formula & method & volume of the conventional unit cell [Å³] \\
\hline
CaMo6S8 (rhombohedral, R-3, Z = 3, hexagonal axes) & experiment & 825.8 \\
MnO2 (Pnma, Z = 4, diffraction) & experiment & 118.5 \\
RbCl (rocksalt, Fm-3m, Z = 4) & experiment & 279 \\
Na2Se2 (Li2O2 type, P63/mmc, Z = 2, X-ray diffraction) & experiment & 200.2 \\
TlCuHfS3 (Cmcm, 24 atoms per cell, single crystal, single-crystal X-ray diffraction) & experiment & 505.3 \\
SnP2H14C4O6 (P21/c, Z = 2, 150 K, diffraction) & experiment & 552.3 \\
BaWO4 (I41/a, 24 atoms per cell, X-ray powder diffraction) & experiment & 399.1 \\
Co2Yb (C15 Cu2Mg type, Fd-3m, Z = 8) & experiment & 351.9 \\
SrZnSO (P63mc, 8 atoms per cell, powder diffraction refinement) & experiment & 153.9 \\
MnGa (R-3m, hexagonal axes, Z = 39, single crystal, single-crystal X-ray diffraction) & experiment & 1107 \\
H5C6INCl (P212121, 56 atoms per cell, 90 K, diffraction) & experiment & 737.8 \\
NpSO (P4/nmm, Z = 2, 100 K, diffraction) & experiment & 96.46 \\
SmAl2Br8 (Pbca, 88 atoms per cell, 100 K, diffraction) & experiment & 3002 \\
ZrSO (P213, Z = 4, diffraction) & experiment & 184.8 \\
CaPdIn2 (Cmcm, Z = 4, single crystal, single-crystal X-ray diffraction) & experiment & 360.4 \\
HoPdSn (Fe2P type, P-62m, Z = 3) & experiment & 190.4 \\